Computed values

r2SCAN meta-GGA predicts that Ni3MoTe4 (space group P-43m) has a volume of 24 Å³/atom. As measured, InSe (P-6m2) has an optical gap of 1.9 eV (film, 2 layers, 300 K, photoluminescence). DFT-LDA gives a two-dimensional structure of ε-indium(II) selenide (1-layer slab) a theoretical smallest direct gap of 1.514 eV. r2SCAN meta-GGA gives SiN2 (space group Pa-3) (at 600 K) a median free path (heat carriers) of 41 nm, a median speed (heat carriers) of 8.1 km/s and a median lifetime (heat carriers) of 5.3 ps. rSCAN gives trigonal Mo₂W₂Se₃Te₅ (space group P3m1, trigonal) ((0001)-plane biaxial strain: -1.5%) (remark: doubtful) a hole mass (harmonic mean over directions) of 0.738 m_e. r2SCAN meta-GGA predicts that a (101) slab of tetragonal cobalt distannide (CoSn₂) (space group I4/mcm, tetragonal) (terminated by Sn over Co) has a surface energy of 0.7 J/m2. r2SCAN meta-GGA gives rhombohedral gallium ruthenium fluoride GaRuF₆ (space group R-3, rhombohedral) (at a temperature of 300 K) a cubic forces at classical thermal displacements percent of harmonic of 18, a four phonon percent of heat carrying phonons scattering of 7 and a tunnelling percent of conductivity of 3. RPA@r2SCAN gives monoclinic tungsten diarsenide (WAs₂) (space group C2/m, monoclinic) a formation energy of 0.5 eV/atom. r2SCAN meta-GGA gives tetragonal La-Rh-Sn compound LaRh₂Sn₂ (space group P4/nmm, tetragonal) a theoretical band gap with spin-orbit coupling of 0.00 eV. DFT-LDA gives MoCo (space group R-3m) (remark: not the ground state) a density of states within about 0.2 eV of the Fermi level of 1.170 states/eV per atom, a mean Fermi velocity of 4.420 10⁵ m/s and a largest spin moment on one atom of 0.000 μB. r2SCAN meta-GGA gives monoclinic GeTe₂O₆ (space group P2₁/c, monoclinic) a shear modulus of 25 GPa and a Young's modulus of 62 GPa. Measurements on Ca2GeO4 (cunyite, Pnma) find a thermal conductivity of 0.03 W/(cm K) (298 K, Cr4+-doped laser crystal). Boltzmann equation in PET-MAD, on a structure that the potential relaxed and DFT didn't gives orthorhombic dicalcium germanate (Ca₂GeO₄) (space group Pna2₁, orthorhombic) (temperature: 300) a share of the lattice thermal conductivity that is tunnelling between modes at 300 K by the Boltzmann equation in a learned potential of 41.00 %, a share of the heat-carrying phonons' scattering that is by four-phonon collisions at 300 K by the Boltzmann equation in a learned potential of 5.0 %, a free path beyond which half of the heat is carried at 300 K by the Boltzmann equation in a learned potential of 11.4 nm, a lattice thermal conductivity along a at 300 K by the Boltzmann equation in a learned potential of 2.26 W/(m K), a lattice thermal conductivity along b at 300 K by the Boltzmann equation in a learned potential of 1.88 W/(m K) and a lattice thermal conductivity along c at 300 K by the Boltzmann equation in a learned potential of 1.92 W/(m K). r2SCAN meta-GGA predicts that cubic ordered V₃Sb₀.₅P₀.₅ (space group F4₁32, cubic) has a formation energy of -0.5 eV/atom. derived from HSE06, and from the study of doping limits (r2SCAN, against HSE06's band edges) predicts that Cs2SnF6 (space group P-3m1) has a span between the two doping limits of 6.69 eV. r2SCAN+rVV10 gives Nb3SI6Br (space group P3m1) a distance to the next valence band of 0.00 eV. Experimentally, undoped TeO2 (P41212) has a band gap of 3.58 eV (powder, 295 K, diffuse reflectance). DFT (PBEsol) predicts that the point defect Ta_Te in alpha-tellurium(IV) oxide (sublattice concentration 1/8) has a theoretical widest gap near the Fermi level of 2.316 eV and a theoretical gap between filled and empty levels of 0.000 eV. HSE06 hybrid DFT predicts that orthorhombic In₂Al₂PAsSb₂ (space group Fmm2, orthorhombic) (-1% uniaxial deformation along [100]) has a lattice constant a of 8.427 Å, a lattice constant b of 8.627 Å, a lattice constant c of 12.22 Å, a density of 4.732 g/cm³, a mean distance to the nearest neighbour of 2.531 Å and a shortest distance from P to its first shell of neighbours of 2.424 Å. r2SCAN+U predicts that monoclinic NpCs₂Br₄Cl₂ (space group C2/m, monoclinic) has a mean Bader basin volume (Cs) of 40.0 Å³, a mean Bader basin volume (Np) of 19.0 Å³, a mean Bader basin volume (Br) of 40.5 Å³ and a mean Bader basin volume (Cl) of 34.9 Å³. HSE06 with spin–orbit coupling predicts that GaAs/Al0.3125Ga0.6875As0.8125P0.1875 on GaAs(001) has an electron barrier from the first layer into the second of 0.322 eV, a hole barrier from the first layer into the second of 0.238 eV, a theoretical first layer's gap of 1.30 eV and a theoretical second layer's gap of 1.86 eV. r2SCAN meta-GGA predicts that Mo4PdAuN2 (space group P2/m) has a net magnetic moment of 0.0 μB/atom. HSE06 hybrid DFT predicts that TlPbMnBr5 (space group C2/c) has a theoretical band gap of 4.0 eV. r2SCAN+rVV10 gives FeH3C4PO4 (space group Cc) a mean electron effective mass of 6.30 m_e. r2SCAN+rVV10 with HSE06 band edges predicts that interstitial As in SrMg2As2 (space group P-3m1) (remark: further charges may be stable) has a unpaired electrons (charge +3) of 0.00, a unpaired electrons (charge +2) of 1, a unpaired electrons (charge +1) of 0.00, a unpaired electrons (charge 0) of 1 and a unpaired electrons (charge -1) of 0.00. r2SCAN meta-GGA predicts that Ti6PtZn5 (space group Cmmm) has a states at the Fermi level of 0.55 per eV per atom. r2SCAN+rVV10 gives the (010) wurtz-kesterite SnZnLi₂S₄ surface a surface ionization energy of 6.5 eV. r2SCAN meta-GGA gives MgCd2S3 (space group Cmc21) a largest longitudinal e of 0.48 C/m², a largest longitudinal d of 9.8 pC/N, a largest shear d of 14.3 pC/N, a size of hydrostatic d of 0.1 pC/N, a largest longitudinal g of 122 mV m/N and a largest thickness coupling k2 of 3.2 %. r2SCAN+rVV10 shifted to the HSE06 gap predicts that tetragonal Ba₈As₅H (space group I-4, tetragonal) has a refractive index at 589 nm (across c) of 3.61 and a refractive index at 589 nm (along c) of 4.26. r2SCAN meta-GGA predicts that Sn_Ga-Sc_Ga in hexagonal gallium(III) nitride has a lowest energy found relative to the nearest pair (charge +1, 4.5 Å apart) of -0.01 eV. HSE06 hybrid DFT predicts that Cr2Ti2V2O9 (space group P-3c1) has a net magnetic moment of 0.0 μB/atom. r2SCAN meta-GGA predicts that Sc2Au3In5 (space group Cmc21) has a states at the Fermi level per eV per atom of its element (Sc 3d) of 0.74, a states at the Fermi level per eV per atom of its element (Au 5d) of 0.050, a states at the Fermi level per eV per atom of its element (In 5s) of 0.037 and a states at the Fermi level per eV per atom of its element (In 5p) of 0.21. rVV10 gives trigonal ordered PtS₁.₂₅Te₀.₇₅ (space group P3m1, trigonal) a bulk modulus of 44 GPa. r2SCAN meta-GGA gives dilute-limit Cu incorporation in face-centered cubic metallic rhodium (remark: it replaces Rh) a heat of solution from its element of 0.30 eV, a heat of solution at saturation of 0.30 eV, a change of volume of -1.5 Å³ per solute atom and a strongest binding with a neighbouring vacancy of -0.06 eV. r2SCAN meta-GGA gives Mg4CuAu2 (space group R-3m) a shear modulus of 32.7 GPa, a Young's modulus of 85.4 GPa, a Poisson ratio of 0.31, a density of 7.14 g/cm³, a hydrostatic bulk modulus of 73.0 GPa and a universal anisotropy index of 0.35.